MACE-MPA-0 (machine-learned potential) gives Ba2Cd2Se3SO16 (P1, No. 1) an atomic volume of 15.2 Å³ per atom. HSE06 gives the (11-20) surface of hexagonal beryllium nitride (terminated by Be3N2 over Be3N2, from the bulk band edges) a valence band maximum below the vacuum level of 6.22 eV. r2SCAN+rVV10 predicts that Ba3TaP3O (Pnma, No. 62) has a principal EFG component Vzz at the Ta site of -11.9 ×10²¹ V/m², an electric field gradient asymmetry η at the tantalum nucleus of 0.50, an absolute value of the nuclear quadrupole coupling constant of tantalum of 911 MHz, a maximum tantalum nuclear quadrupole resonance (NQR) frequency of 190 MHz, a principal EFG component Vzz at the O site of -0.31 ×10²¹ V/m² and an electric field gradient asymmetry η at the oxygen nucleus of 0.98. r2SCAN gives a two-dimensional (2D) nanosheet of AlB2N3 (P63/mcm, No. 193) (2-layer) a valence band maximum below the vacuum level of 5.57 eV. r2SCAN predicts that ZrPdAl (P-62c, No. 190) has a heat of formation of -0.80 eV atom⁻¹. r2SCAN+rVV10 predicts that 1L-MoSSe (S side down) on a Sn(100) electrode has an unrelaxed work of separation W_sep of 0.437 J m⁻², an interfacial spacing of 3.21 Å, a contact work function of 4.22 eV and a vacuum level (VL) shift due to the added sheet of -0.150 eV. vdW-DF3-opt2 predicts that SO2 (sulfur dioxide) (Aea2, No. 41) has an atomic volume of 17.0 Å³ per atom. As measured, it has a volume of 18.45 Å³/atom (143 K, diffraction). r2SCAN predicts that NaHoGeO4 (Pnma, No. 62) (absolute temperature 600 K) has a cutoff frequency for 50% of the phonon heat transport in 100 nm grains of 64 1/cm and a cutoff frequency for 90% of the phonon heat transport in 100 nm grains of 217 1/cm.